Calculated properties

CuAgK2F6 (space group P21/m)
functional: r2SCAN
calculated VBM–CBM gap: 0.00 eV

FeMn2MoAs2 (space group P-4m2), double counting: fixed, kelvin: 600
functional: PBEsol+DMFT at 600 K with a fixed double counting, paramagnetic
paramagnetic DMFT band gap: 0.0 eV
maximum persistent local magnetic moment along one axis in the paramagnetic state (DMFT): 3.5 μ_B
largest DMFT instantaneous on-site magnetic moment (z component): 3.63 μ_B

ordered Cs0.25K0.75F (space group Pm-3m)
functional: PBE
ΔE_f: -2.66 eV per atom

PtBiTe (space group P213)
functional: r²SCAN+rVV10
calculated VBM–CBM gap: 0.00 eV
lab value: PtBiTe (pyrite type): band gap 0 eV (a metal, no gap)

zinc-blende ZnS (space group F-43m), under biaxial strain of -1% in the (001) plane
functional: Stillinger-Weber (force field)
energy difference ΔE with respect to the unstrained lattice: 1.157 meV/atom
mean in-plane stress (negative in compression): -0.983 GPa

Au5Pt2Rb3 (space group Cmmm)
functional: r2SCAN
ρ_calc: 10.30 g cm⁻³
cohesive energy per atom: 3.33 eV per atom
total DOS at the Fermi energy: 0.31 per eV per atom

LiF (lithium fluoride) (space group Fm-3m)
functional: PET-OMAD-S (machine-learned potential)
remark: without LO-TO splitting
maximum zone-center phonon frequency (no LO-TO splitting): 288 cm-1
lab value: highest zone-centre phonon 305.2 cm⁻¹

B1 calcium sulfide, under biaxial strain of +0.8% in the (111) plane
functional: PBEsol
lowest ω_opt(Γ) (< 0 if imaginary): 225.2 cm-1
κ_l,avg (300 K): 25.44 W m⁻¹ K⁻¹
κ_L (⊥ c, 300 K): 25.42 W m⁻¹ K⁻¹
phonon thermal conductivity along the c-axis at 300 K: 25.50 W m⁻¹ K⁻¹
isotopically pure lattice thermal conductivity κ_pure at 300 K, averaged over x, y and z: 27.29 W m⁻¹ K⁻¹

HfTaC2 (space group P4/nmm)
functional: LDA
mean density of states in a window of roughly ±0.2 eV centred on E_F: 0.232 states/eV per atom

PtAs2 (platinum diarsenide) (space group Pa-3)
functional: PBEsol
polycrystalline shear modulus in the Voigt-Reuss-Hill approximation: 92.19 GPa
isotropic Young's modulus in the Voigt–Reuss–Hill (VRH) scheme: 231.2 GPa
second-order elastic constant C11: 326.2 GPa
second-order elastic constant C12: 71.77 GPa
second-order elastic constant C44: 74.16 GPa

zinc-blende aluminum phosphide, under biaxial strain of -0.8% in the (110) plane
functional: PBEsol
lowest ω_opt(Γ) (< 0 if imaginary): 438.5 cm-1
κ_l,avg (300 K): 85.06 W m⁻¹ K⁻¹
isotopically pure lattice thermal conductivity κ_pure at 300 K, averaged over x, y and z: 85.06 W m⁻¹ K⁻¹
lab value: unstrained AlP (cubic, F-43m): thermal conductivity 92 W/(m K)

SrCoTe2O6 (space group P21)
functional: r²SCAN+U
net spin moment: 0.00 μB per atom

β-lithium antimonide
functional: PBE
volume per atom: 17.7 Å³/atom
lab value: volume 17.64 Å³/atom (diffraction)

Hf2CuGaSb2 (space group P-4m2)
functional: r²SCAN+rVV10
calculated VBM–CBM gap: 0.00 eV

Na2Rb6Sb2S9 (space group P-3m1)
functional: r2SCAN
net spin moment: 0.00 μB per atom

Ca6NiMn2N6 (space group R-3)
functional: r²SCAN+rVV10
highest magnetic moment on any atom: 1.66 μ_B
μ_0M: 0.00 T
energy advantage of parallel spin alignment over the best alternative arrangement: -83 meV per magnetic atom

ZrFeBa2O6 (space group Fm-3m)
functional: r²SCAN+U
ρ_calc: 6.34 g cm⁻³
formation energy ΔE_cp relative to the most competing phases: 47 meV/atom
total DOS at the Fermi energy: 0.14 per eV per atom

Pb (space group Fm-3m)
functional: PBEsol
volume per atom: 30.0 Å³/atom
lab value: volume 30.33 Å³/atom (diffraction)

SnCu2Ag (space group P-6m2)
functional: r2SCAN
lowest ω_opt(Γ) (< 0 if imaginary): 80.59 cm-1

GaBNAs (space group P-6m2), under biaxial strain of +0.5% in the (0001) plane
functional: PBE+D3(BJ)
polycrystalline shear modulus in the Voigt-Reuss-Hill approximation: 43.26 GPa
isotropic Young's modulus in the Voigt–Reuss–Hill (VRH) scheme: 107.6 GPa
second-order elastic constant C11: 372.6 GPa
second-order elastic constant C12: 126.3 GPa
second-order elastic constant C13: 1.25 GPa
second-order elastic constant C33: 27.97 GPa

CrNbVO6 (space group Cmmm), double counting: following, kelvin: 600
functional: PBEsol+DMFT at 600 K, paramagnetic
E_g (DMFT, paramagnetic): 0.5 eV
maximum persistent local magnetic moment along one axis in the paramagnetic state (DMFT): 2.9 μ_B
largest DMFT instantaneous on-site magnetic moment (z component): 3.07 μ_B

KOCN (potassium cyanate) (space group Ima2)
functional: GW (G0W0@r²SCAN)
calculated VBM–CBM gap: 8.37 eV

Mn2O3 (manganese(III) oxide) (space group C2/c)
functional: r²SCAN+U+rVV10
ρ_calc: 5.11 g cm⁻³
lab value: Mn2O3 (phase not stated): density 4.9 g/cm³

vacancy-ordered double perovskite rubidium hexachlorostannate (space group Fm-3m)
functional: PBEsol
remark: without LO-TO splitting
maximum zone-center phonon frequency (no LO-TO splitting): 302 cm-1
lab value: highest zone-centre phonon 318.2 cm⁻¹ (single crystal, 295 K, Raman)